Calculated properties

Calculations on Ni2B (Pnma) with r²SCAN yield a distance to the convex hull of 27 meV per atom, a cohesion energy of 5.43 eV atom⁻¹, a DOS at EF of 0.56 per eV per atom, an unrenormalized Sommerfeld coefficient γ0 of 3.93 mJ/(mol K²) and a D_calc of 8.19 g/cm^3. Experimentally, Ni2B (tetragonal, I4/mcm) has a density of 8.05 g/cm³ (theoretical density).

With PBEsol+DMFT, we obtain for Nb2CrFe3 (P63/mmc) an electronic specific-heat coefficient γ of 38.292 mJ/(mol K²).

Calculations on Hf3SnO8 (P-43m) with PET-OMAD-S (machine-learned potential) yield a lowest optical phonon frequency at Γ (imaginary shown as negative) of 107.3 1/cm, a mean linear expansion coefficient α at room temperature of 7.511 ×10⁻⁶ K⁻¹, a Gruneisen gamma at room temperature of 1.725, a CP(T = 300 K) of 232.3 J/(mol K) and a third-law entropy at 298.15 K of 241.2 J/(mol K). When Hf3SnO8 (alloy, Pbcn) is measured, the linear thermal expansion coefficient is 4 10⁻⁶/K (303 to 1073 K, approximate mean over 30 to 800 degC).

With r²SCAN, we obtain for Y(SeO3)2 (P21/c) an isochoric molar heat capacity at 50 K of 36.0 J/(mol K), an isochoric molar heat capacity at 100 K of 84.6 J/(mol K), an isochoric molar heat capacity at 200 K of 141.3 J/(mol K), an isochoric molar heat capacity at 298 K of 171.9 J/(mol K), an isochoric molar heat capacity at 600 K of 207.0 J/(mol K) and an isochoric molar heat capacity at 1000 K of 217.8 J/(mol K).

Calculations on calcium zirconate (CaZrO3) (R-3) with r²SCAN yield a vibrational entropy at 50 K of 4.0 J/(mol K), a vibrational entropy at 100 K of 19.5 J/(mol K), a vibrational entropy at 200 K of 59.5 J/(mol K), a vibrational entropy at 298 K of 95.0 J/(mol K), a vibrational entropy at 600 K of 171.0 J/(mol K) and a vibrational entropy at 1000 K of 232.0 J/(mol K). Measurements on CaZrO3 (Pnma) find a standard entropy of 100.08 J/(mol K) (298 K).

With r²SCAN, we obtain for IrSb (P63/mmc) a third-law entropy at 298.15 K of 82.94 J/(mol K).

With r2SCAN, quasi-harmonic to first order, at constant pressure, with the electrons' part, if any, we obtain for CsYSc4Zr2N8 (R-3m) a r2SCAN isobaric heat capacity at room temperature of 323 J/(mol K).

Calculations on amorphous Al58Hf27Si15 oxynitride with 50% N with r2SCAN+rVV10 (remark: a learned potential made the glass) yield a vibrational entropy at room temperature of 1.78 k_B per atom and a phonon zero-point energy of 87.7 meV per atom.

Calculations on Zn2TiMoN4 (R3m) with PET-MAD, harmonic, at constant volume, on a structure that the potential relaxed and DFT didn't yield a harmonic vibrational heat capacity at T = 298 K using a machine-learning force field (MLFF) of 148.0 J/(mol K).

Calculations on LaNiAu2 (Cmcm) with r²SCAN yield a distance to the convex hull of 45 meV per atom, a cohesion energy of 4.48 eV atom⁻¹, a DOS at EF of 0.51 per eV per atom, an unrenormalized Sommerfeld coefficient γ0 of 4.84 mJ/(mol K²), a D_calc of 12.46 g/cm^3 and an E_form (SOC) of -0.635 eV atom⁻¹.

Calculations on AgMgCr4Se8 (F-43m) with r²SCAN yield a vibrational entropy at 50 K of 50 J/(mol K), a vibrational entropy at 100 K of 158 J/(mol K), a vibrational entropy at 200 K of 343 J/(mol K), a vibrational entropy at 298 K of 470 J/(mol K), a vibrational entropy at 600 K of 706 J/(mol K) and a vibrational entropy at 1000 K of 883 J/(mol K).

With r²SCAN, we obtain for Ti4AlSnN2 (P-6m2) a distance to the convex hull of 22 meV per atom, a cohesion energy of 5.61 eV atom⁻¹, a DOS at EF of 0.46 per eV per atom, an unrenormalized Sommerfeld coefficient γ0 of 8.64 mJ/(mol K²), a D_calc of 5.55 g/cm^3 and an E_form (SOC) of -1.212 eV atom⁻¹.

With PBEsol+DMFT, we obtain for PtMoO4 (P21212) an electronic specific-heat coefficient γ of 19.500 mJ/(mol K²).

With PBEsol+DMFT, we obtain for Ni3Pd (Fmmm) an electronic specific-heat coefficient γ of 98.60 mJ/(mol K²).

Calculations on Rh5Zn2GaB2 (P4/mbm) with r²SCAN yield a distance to the convex hull of 31 meV per atom, a cohesion energy of 5.06 eV atom⁻¹, a DOS at EF of 0.24 per eV per atom, an unrenormalized Sommerfeld coefficient γ0 of 5.6 mJ/(mol K²) and a D_calc of 9.92 g/cm^3.

Calculations on Fe3Ga4 with r²SCAN yield a relative volume of formation of -14.2 %, a ΔfH of -73.5 kJ/mol, a reaction energy for formation from competing phases of 1.54 kJ/mol, an elastic modulus (E) of 157 GPa, a bulk elastic modulus of 118 GPa and a modulus of elasticity in shear of 62 GPa.

With r²SCAN, we obtain for Pt6AuZn (P4/mmm) a distance to the convex hull of 44 meV per atom, a cohesion energy of 5.03 eV atom⁻¹, a DOS at EF of 0.83 per eV per atom, an unrenormalized Sommerfeld coefficient γ0 of 15.68 mJ/(mol K²), a D_calc of 19.46 g/cm^3 and an E_form (SOC) of -0.148 eV atom⁻¹.

Calculations on Sc3NiGa3Ge2 (P-62m) with r²SCAN yield a distance to the convex hull of 0.0 meV per atom, a cohesion energy of 4.39 eV atom⁻¹, a DOS at EF of 0.48 per eV per atom, an unrenormalized Sommerfeld coefficient γ0 of 10.17 mJ/(mol K²) and a D_calc of 6.03 g/cm^3.

Calculations on Ni2AuSn2Sb2 (R-3m) with r²SCAN yield a distance to the convex hull of 61 meV per atom, a cohesion energy of 3.61 eV atom⁻¹, a DOS at EF of 0.44 per eV per atom, an unrenormalized Sommerfeld coefficient γ0 of 7.35 mJ/(mol K²), a D_calc of 9.32 g/cm^3 and an E_form (SOC) of -0.134 eV atom⁻¹.

With r²SCAN, we obtain for Mg14ZnSb (P-6m2) a distance to the convex hull of 68 meV per atom, a cohesion energy of 1.78 eV atom⁻¹, a DOS at EF of 0.34 per eV per atom, an unrenormalized Sommerfeld coefficient γ0 of 12.8 mJ/(mol K²), a D_calc of 2.50 g/cm^3 and an E_form (SOC) of -0.028 eV atom⁻¹.

With r²SCAN, we obtain for La8Ir4Pt (C2/m) a distance to the convex hull of 10 meV per atom, a cohesion energy of 5.84 eV atom⁻¹, a DOS at EF of 0.76 per eV per atom, an unrenormalized Sommerfeld coefficient γ0 of 23.3 mJ/(mol K²), a D_calc of 8.47 g/cm^3 and an E_form (SOC) of -0.755 eV atom⁻¹.

Calculations on Co2NiB (I-4) with PBEsol+DMFT yield an electronic specific-heat coefficient γ of 54.08 mJ/(mol K²).

With r²SCAN, we obtain for RuB2 (Pmmn) a vibrational entropy at 50 K of 1.2 J/(mol K), a vibrational entropy at 100 K of 6.6 J/(mol K), a vibrational entropy at 200 K of 22.5 J/(mol K), a vibrational entropy at 298 K of 39.0 J/(mol K), a vibrational entropy at 600 K of 79.8 J/(mol K) and a vibrational entropy at 1000 K of 115.2 J/(mol K).

With GGA-PBEsol, we obtain for AuCoO2 (R-3m) a lowest optical phonon frequency at Γ (imaginary shown as negative) of 108.5 1/cm, a mean linear expansion coefficient α at room temperature of 6.323 ×10⁻⁶ K⁻¹, a basal-plane linear expansion coefficient α⊥ at room temperature of 5.407 ×10⁻⁶ K⁻¹, a linear thermal expansion coefficient parallel to the c axis at room temperature of 8.154 ×10⁻⁶ K⁻¹, a Gruneisen gamma at room temperature of 1.429 and a CP(T = 300 K) of 75.00 J/(mol K).